Calculated properties

r2SCAN+rVV10 with HSE06 band edges predicts that the BaMgF4(010) [Cmc21]/WS2(0001) [P63/mmc] heterointerface has a ΔEv (film relative to the substrate) of -4.78 eV and a ΔEc (film relative to the substrate) of 3.18 eV.
r2SCAN+rVV10 predicts that monoclinic cesium silver plutonium chloride Cs3Ag2PuCl8 (#12) has a me* (DOS) of 7.7 m_e, a CB effective density of states at 300 K of 5.4e+20 cm⁻³, an energy separation to the next conduction band of the same spin of 0.09 eV, an opposite-spin CB edge relative to the overall CB minimum of 1.58 eV, a hole DOS mass mdh of 20 m_e and a valence band effective density of states Nv at 300 K of 2.2e+21 cm⁻³.
r2SCAN+rVV10 predicts that triclinic C18H13F3INO2 (#2) has a C–H nearest-neighbor distance of 1.08 Å, a C–N nearest-neighbor distance of 1.31 Å, a C–F nearest-neighbor distance of 1.34 Å, a C–O nearest-neighbor distance of 1.35 Å, a minimum C–C interatomic distance of 1.37 Å and a C–I nearest-neighbor distance of 2.11 Å.
r2SCAN+U predicts that rhombohedral nickel iron rhodium oxide Ni2FeRhO6 (#146) has a volume per atom of 10 Å^3/atom.
r2SCAN meta-GGA gives orthorhombic Nb-Ir-Pt compound Nb12IrPt3 (#47) a reflectance at a wavelength of 450 nm of 68 %, a reflectance at a wavelength of 550 nm of 66 %, a reflectance at a wavelength of 633 nm of 66 % and a reflectance at a wavelength of 650 nm of 66 %.
r2SCAN meta-GGA predicts that AgScSnS3 (Cmcm) has a bulk elastic modulus of 46 GPa.
r2SCAN meta-GGA gives tetragonal Sc-Zr-Ti-In compound ScZrTiIn (#129) a plasma energy of 1.73 eV, a square root of the mean-square Fermi velocity of 1.69 ×10⁵ m/s, a ρ0λ product of 30.1 ×10⁻¹⁶ Ω m², a plasma frequency along the direction where it is lowest of 1.68 eV, a largest principal value of ωp of 1.81 eV and a ρ × λ (best axis) of 27.2 ×10⁻¹⁶ Ω m².
r2SCAN+rVV10 gives RbAu(110) [Pm-3m] deposited on BaSnO3(110) [Pm-3m] a work of separation of 1.16 J/m^2, a shortest interatomic distance across the interface of 2.76 Å and a dipole-induced potential shift at the interface of -2.01 eV.
HSE06 + spin-orbit coupling predicts that holes in SnTe (R3m) has a thermopower at 300 K for a doping level of 1e+20 cm⁻³ of 69 μV K⁻¹ and a thermopower at 300 K for a doping level of 1e+21 cm⁻³ of 37 μV K⁻¹.
r2SCAN+rVV10 predicts that tetragonal Hg4CdTeSe4 (#119) has a mean Bader charge on mercury atoms of 0.36 e, a mean Bader charge on cadmium atoms of 0.81 e, a mean Bader charge on tellurium atoms of -0.15 e and a mean Bader charge on selenium atoms of -0.53 e.
As measured, unstrained Ti6O (P-31m) has a volume of 15.43 Å³/atom (diffraction). HSE06 hybrid DFT gives Ti6O (P-31m) (+2% uniaxial strain along [11-20]) a volume per atom of 15 Å^3/atom.
r2SCAN meta-GGA gives monoclinic sodium tetrahydroxozincate (Na2Zn(OH)4) (#14) a Na RMS displacement per axis at 0 K of 0.068 Å, a Zn RMS displacement per axis at 0 K of 0.048 Å, an O RMS displacement per axis at 0 K of 0.070 Å and a H RMS displacement per axis at 0 K of 0.141 Å.